First-principles data

r2SCAN+rVV10 run on Mo12In3RbTe5S7 (Pm) finished: net magnetic moment μ = 0.00 μ_B/atom
HSE run on orthorhombic cesium perchlorate finished: computed minimum direct band gap = 7.77 eV
HSE run on ζ-niobium(V) oxide, point defect Mo_Nb finished: ZPL energy for hole capture by the 0 charge state = 3.00 eV, lattice relaxation energy for hole capture by the 0 charge state = 0.97 eV, average phonon energy ⟨ħω⟩ for hole trapping at a defect of charge 0 = 84 meV, lower limit of the Huang-Rhys parameter for hole capture at q = 0 = 11.5, classical hole capture barrier from the configuration coordinate diagram (initial charge 0) = 1.05 eV, emission peak energy for radiative hole capture in charge state 0 = 2.02 eV
HSE06 + SOC run on Ti3SnO7 (P21/m), holes finished: maximum PF/τ at 300 K = 14 ×10¹⁰ W/(m K² s), maximum PF/τ at 600 K = 19 ×10¹⁰ W/(m K² s), maximum PF/τ at 900 K = 20 ×10¹⁰ W/(m K² s)
HSE run on Rb3La2NpTe6 (C2/m) finished: computed minimum direct band gap = 2.24 eV
MACE-MPA-0 (machine-learned potential) run on NbFe2In (Fm-3m), +2% biaxial strain in the (110) plane, other dimensions held finished: softest optical mode frequency at q = 0 (negative if unstable) = 144.6 cm-1
r²SCAN run on AlMg16La2 (R3m) finished: interband imaginary permittivity ε″ at 0.5 eV = 102, interband imaginary permittivity ε″ at 0.75 eV = 65, interband imaginary permittivity ε″ at 1 eV = 58, interband imaginary permittivity ε″ at 1.25 eV = 57, interband imaginary permittivity ε″ at 1.5 eV = 50, interband imaginary permittivity ε″ at 2 eV = 20
BEEF-vdW run on Sn4Rh4La3 (Immm) finished: E_f = -0.73 eV/atom
r²SCAN run on Nb2Co3Ga (P63/mmc) finished: width of the photon-energy range with hyperbolic dispersion = 0.00 eV, mean imaginary dielectric constant ε₂ due to interband transitions at wavelengths of 800 to 2500 nm = 50
r2SCAN+rVV10 run on C8H4MnO4 (P2/c) finished: V/N = 10.2 A^3/atom [lab value: volume 10.66 Å³/atom (296 K, diffraction)]
r2SCAN+rVV10 run on Tl5NaI6 (C2/m) finished: density of states effective mass for electrons = 0.64 mₑ, CB effective density of states at 300 K = 1.3e+19 cm⁻³, energy offset of the second conduction band from the first = 0.68 eV, hole mass = 0.76 mₑ, hole DOS effective mass = 0.95 mₑ, 300 K effective density of valence-band states NV = 2.3e+19 cm⁻³
PET-OMat-S (machine-learned potential) run on chalcopyrite CuGaSe2 (I-42d), +1% biaxial strain in the (100) plane, other dimensions held finished: softest optical mode frequency at q = 0 (negative if unstable) = 60.44 cm-1
r2SCAN+rVV10 run on ZnCsSbTe3 (Cmcm) finished: Cs-site Vzz = 4.84 ×10²¹ V/m², EFG asymmetry (Cs) = 0.16, abs(CQ) for Cs = 0.402 MHz, highest ν_NQR(Cs) = 0.086 MHz, Zn-site Vzz = -2.40 ×10²¹ V/m², EFG asymmetry (Zn) = 0.30
HSE run on wurtzite ZnO (P63mc), Li on Zn's site next to interstitial H (remark: Li_Zn probably holds its hole too weakly here) finished: binding energy Eb for Li_Zn′ + H_i^• -> (Li_Zn–H_i)^× (isolated defects minus complex) = 1.15 eV
r²SCAN run on SnRh2La2 (P4/mbm) finished: energy width of the hyperbolic regime = 0.00 eV, metric chroma (C*) = 3, L* colour parameter = 76, a* (CIE 1976 L*a*b*) = 2, color coordinate b* = -1, minimum principal-axis plasma energy ħω_p,min = 3.34 eV
r²SCAN run on Ag7Al (Fm-3m) finished: NN Ag–Ag separation = 2.88 angstrom, dNN(Ag–Al) = 2.88 angstrom